First-principles data

| crystal | space group | system | experimental value | theory | remark | result |
|---|---|---|---|---|---|---|
| InV2Cl6 | P-31m | - | - | r2SCAN+U+rVV10 | - | μ_0M_s 0.28 T; spin polarization at the Fermi level -3 % |
| YCuO2 (11-20)/TaBO4 (100) heterojunction | - | - | - | r2SCAN+rVV10 with HSE06 band edges | - | VBO (YCuO2 relative to TaBO4) 2.40 eV; CBO (YCuO2 relative to TaBO4) 1.03 eV |
| Cu2HfSeS2 | C2/m | - | - | r²SCAN | - | K_0 53 GPa |
| CsNa3Sr4Cl12 | Im-3 | - | - | r2SCAN + spin-orbit coupling | - | valence-band spin splitting Δ_v 0.00 meV; valence-band spin-splitting constant 0.00 eV Å; conduction-band spin splitting Δ_c 0.00 meV; linear spin-splitting coefficient of the conduction band 0.00 eV Å |
| FrKBr2 | R-3m | - | - | r2SCAN+rVV10 | - | in-plane (ab) hole effective mass 4.1 m_e; m_h* along c 2.8 m_e |
| ordered Zn2Sn0.25Ge0.75O4 | Cm | - | - | HSE06 | - | enthalpy of formation -1.55 eV per atom |
| HgIn4As4Se | R3m | In-site vacancy, 3a position with (x, y, z) = (0, 0, 0.6) | - | r2SCAN+rVV10 with HSE06 band edges | - | (+/0) level relative to the valence band maximum 0.30 eV; (+/0) level's depth below the conduction band minimum 0.00 eV |
| Cs2Te2S | P2_1 | - | - | r2SCAN+rVV10 | - | density ρ 4.55 g/cm³; decomposition energy (negative if stable) 20 meV/atom; cohesion energy 2.89 eV per atom |
| InSbSe | Cm | As-on-Se substitution, 2a position with (x, y, z) = (0.42, 0, 0.74) | - | r2SCAN+rVV10 with HSE06 band edges | - | (+/−) level relative to the valence band maximum 0.24 eV; (+/−) level's depth below the conduction band minimum 1.27 eV |
| lanthanum phosphate | P2_1/c | at 300 kelvin | - | r²SCAN | - | cubic anharmonicity of the forces at classical thermal amplitudes as a percentage of the harmonic term 13; percent of heat-carrying phonon scattering due to four-phonon processes 8; coherence contribution to lattice thermal conductivity in percent 9 |
| wurtzite GaN | P63mc | O on N's site next to interstitial N | - | HSE06 | O_N–N_i(-2) has rearranged away from the named sites | binding energy of the complex (E_F at the CBM, positive if bound) 2.16 eV |
| ZnSiF6 | P-31c | - | - | r²SCAN | - | stiffness matrix element C11 88.8 GPa; stiffness matrix element C12 18.8 GPa; stiffness matrix element C13 29.6 GPa; stiffness matrix element C33 144 GPa; stiffness matrix element C44 47.1 GPa; stiffness matrix element C15 -11.7 GPa |
| BiVCl6 | R-3 | under uniaxial strain of -1% in the [0001] direction | - | PBEsol | - | mean atomic volume 24.0 Å^3/atom |
| SrBi2ZrO6 | R3 | holes | - | r2SCAN + spin-orbit coupling | The holes are so heavy that they may hop rather than move in bands, which the calculation assumes | peak relaxation-time-normalized power factor at 300 K 10 ×10¹⁰ W/(m K² s); peak relaxation-time-normalized power factor at 600 K 7.4 ×10¹⁰ W/(m K² s); peak relaxation-time-normalized power factor at 900 K 6.0 ×10¹⁰ W/(m K² s) |
| niobium triselenide | P2_1/m | - | volume 21.30 Å³/atom (diffraction) | r2SCAN+rVV10 | - | mean atomic volume 21.8 Å^3/atom |
| Ti3Ni2Si3 | Cmcm | - | - | r²SCAN | - | unscreened Drude plasma energy 2.96 eV; minimum unscreened ħω_p over polarizations 2.54 eV; energy of the lowest plasmon mode 18.98 eV; percentage of solar radiation absorbed by an opaque slab 47 %; daylight transmittance of a 10 nm film 24 %; width of the hyperbolic frequency range 0.00 eV |
| RbW30Mo12Bi4 | P4/mmm | - | - | r²SCAN | - | mean atomic volume 17.9 Å^3/atom |
| LuScZnIn | I4/mmm | +3% biaxial strain in the (110) plane | - | HSE06 | - | mean atomic volume 22.4 Å^3/atom |
| In7Pb2 | P-31m | - | - | r²SCAN | - | frequency of the lowest Γ-point optical mode (negative values denote imaginary frequencies) 22.42 cm-1 |
| Sc6Ir5In | Immm | - | - | r²SCAN | - | mean atomic volume 17.4 Å^3/atom |
| ordered Hf0.5Zr0.5N | R-3m | (10-11) face, terminated by half a plane of Hf over N | - | r²SCAN | - | outward shift δz of outer Hf atoms with respect to mid-slab -0.20 Å |
| Mo6RuGe | Pm-3 | - | - | r²SCAN | - | density ρ 10.26 g/cm³; decomposition energy (negative if stable) 57 meV/atom; cohesion energy 5.52 eV per atom; DOS at the Fermi level 1.00 per eV per atom |
| dititanium oxide | Cmcm | - | - | r²SCAN | - | K_0 187 GPa |
| FeSeO4 | Pmn21 | - | - | r2SCAN+U | - | ratio of bulk modulus to shear modulus 2.09; longitudinal speed of sound 5.30 km/s; shear wave velocity 2.86 km/s; average sound velocity 3.20 km/s; Debye temperature 413 K; amorphous limit of the lattice thermal conductivity 1.2 W/(m·K) |